First-principles data

Calculations on CuY2Se [Cmcm] with r²SCAN yield a formation enthalpy of -1.14 eV/atom.
With vdW-DF3-opt2, we obtain for InMg2Sr [F-43m] (remark: without LO-TO splitting) a highest phonon wavenumber at q = 0 (without LO–TO splitting) of 187 cm-1.
Calculations on Pb2CdCa4 [R-3m] with WC yield an atomic volume of 31.2 Å^3/atom.
Calculations on K2V3O8 [P4bm] with r2SCAN+U shifted to the HSE06 gap yield an energy at which direct absorption first reaches 1 per micrometre of 3.04 eV, a calculated absorption threshold measured from the band-gap energy of 0.06 eV, an energy at which direct absorption first reaches 10 per micrometre of 3.12 eV, a linear absorption coefficient (direct transitions, 589 nm) of 0.00 per μm and a η_max of an ideal 0.5 μm thick solar cell (direct transitions only) of 4.2 %.
With r²SCAN, we obtain for Nb5W3 [P4/mmm] a N(E_F) including spin-orbit coupling of 0.82 per eV per atom and an E_coh with spin-orbit coupling of 6.84 eV/atom.
Calculations on In2CuBaGe [I4mm] with r²SCAN yield an ε_2^inter(0.5 eV) of 25, an ε_2^inter(0.75 eV) of 18, an ε_2^inter(1 eV) of 11, an ε_2^inter(1.25 eV) of 20, an ε_2^inter(1.5 eV) of 24 and an ε_2^inter(2 eV) of 25.
Calculations on MgHfZnSn [Pmmm] with r²SCAN yield a nearest-neighbour Hf–Sn distance of 2.98 Å and a nearest-neighbour Mg–Zn distance of 2.98 Å.
Calculations on RhGa2Fe2LiO8 [P4_32_12] with r2SCAN+U yield a formation enthalpy of -1.82 eV/atom.
With r²SCAN, we obtain for VZrGe [I4/mmm] a lowest optical-branch frequency at the BZ center (negative for an imaginary mode) of 128.2 cm-1.
Calculations on IrLiRb2Cl6 [P-3m1] with HSE06 yield a calculated smallest direct gap of 3.48 eV, a calculated band gap including spin-orbit coupling of 3.36 eV and a calculated lowest direct energy gap with spin–orbit effects of 3.36 eV.
With PBE0, we obtain for MoVO5 [P4/n] a spin moment of vanadium of 0.66 Bohr magnetons. In experiments on MoVO5 (P4/n), the ordered moment is 0.41 μB (for V, 2 K, neutron powder diffraction).
Calculations on AlIn2P2As [I-4m2] with GFN1-xTB (tight binding) (remark: without LO-TO splitting) yield a highest phonon wavenumber at q = 0 (without LO–TO splitting) of 364 cm-1.
With r²SCAN, we obtain for Ca2LaCu2Zn2Si4 [Immm] a modulus of rigidity of 51.9 GPa, a modulus of elasticity of 128 GPa, a Poisson's ratio (μ) of 0.23, a volumetric mass density of 4.61 g/cc, an incompressibility K of 79.6 GPa and an elastic anisotropy index Aᵁ of 0.14.
Calculations on C16H12I2N4 [P2_1/c] with r2SCAN+rVV10 yield a C 2p orbital occupancy per atom of 2.8, a VBM-referenced center of mass of the occupied C 2p partial DOS of -5.17 eV, a H 1s orbital occupancy per atom of 0.7, a VBM-referenced center of mass of the occupied H 1s partial DOS of -6.26 eV, a N 2p orbital occupancy per atom of 3.4 and a VBM-referenced center of mass of the occupied N 2p partial DOS of -4.38 eV.
With r²SCAN, we obtain for AlEu2H7 [C2/c] an electron DOS mass m_de of 1.7 m0, an effective conduction band density of states (300 K) of 5.5e+19 cm^-3, a spacing of the two lowest conduction bands in the spin channel of the CBM of 0.18 eV, an energy separation to the opposite-spin conduction band minimum of 0.51 eV, a m_h of 15 m0 and a DOS effective mass m*_DOS (holes) of 9.8 m0.
With HSE06, we obtain for C32H30S2 [P-1] a calculated VBM–CBM gap of 2.82 eV.